First-principles data

AsBO$_{3}$ [Cc] was studied in r2SCAN meta-GGA, where its volume equals 12.9 Å³ per atom.

Within GFN1-xTB (tight binding), alpha-elemental tin (-2.4% axial strain in the [110] direction) is found to have a volume of 34.1 Å³ per atom. Experiment gives unstrained Sn (Fd-3m) a volume of 34.19 Å³/atom (diffraction).

Within DFT (PBEsol), GaAs (gallium monoarsenide) (pressurized to 3 GPa) is found to have a volume of 22.2 Å³ per atom. When GaAs (F-43m) at ambient pressure is measured, the volume is 22.59 Å³/atom (diffraction).

GeCl$_{2}$ (germanous chloride) [Pnma] was studied in r²SCAN+rVV10, where its volume equals 28.6 Å³ per atom.

Within r²SCAN+rVV10, S$_{3}$SeW$_{2}$ [P$\bar{3}$m1] is found to have a volume of 18.7 Å³ per atom.

Within MS2, BiKMg [P4/nmm] is found to have a volume of 33.7 Å³ per atom.

AuLi$_{2}$ [Fm$\bar{3}$m] was studied in r2SCAN meta-GGA, where its volume equals 19.0 Å³ per atom.

RbTe$_{2}$V [P$\bar{3}$m1] was studied in DFT (PBE), where its volume equals 31.6 Å³ per atom.

Within r2SCAN meta-GGA, Cd(IO$_{3}$)$_{2}$ (cadmium(II) iodate) [P2$_{1}$] is found to have a volume of 16.0 Å³ per atom. Measurements on Cd(IO3)2 (P212121) find a volume of 15.86 Å³/atom (diffraction).

Within r2SCAN meta-GGA, GeSn$_{3}$Zr$_{5}$ [P6$_{3}$/mcm] is found to have a volume of 21.5 Å³ per atom.

Within vdW-DF-cx, SrAg4Sb2 [R-3m] is found to have a volume of 22.6 Å³ per atom. When it is measured, the volume is 23.19 Å³/atom (295 K, diffraction).

Within DFT-LDA, GaGeHSr [P3m1] (+1% (0001) biaxial strain) is found to have a volume of 18.3 Å³ per atom.

Ru$_{4}$Sc$_{3}$Ti [Im$\bar{3}$m] was studied in DFT (PBEsol), where its volume equals 15.4 Å³ per atom.

O$_{4}$SnTi [Cmmm] was studied in HSE06 hybrid DFT, where its volume equals 11.2 Å³ per atom.

Within DFT (PBEsol), CdHg$_{3}$S$_{4}$ [Cm] is found to have a volume of 25.4 Å³ per atom.

C15 Co$_{2}$Sc (spin-paired calculation) was studied in DFT (PBE), where its volume equals 13.3 Å³ per atom. When Co2Sc (Fd-3m) is measured, the volume is 13.63 Å³/atom (diffraction).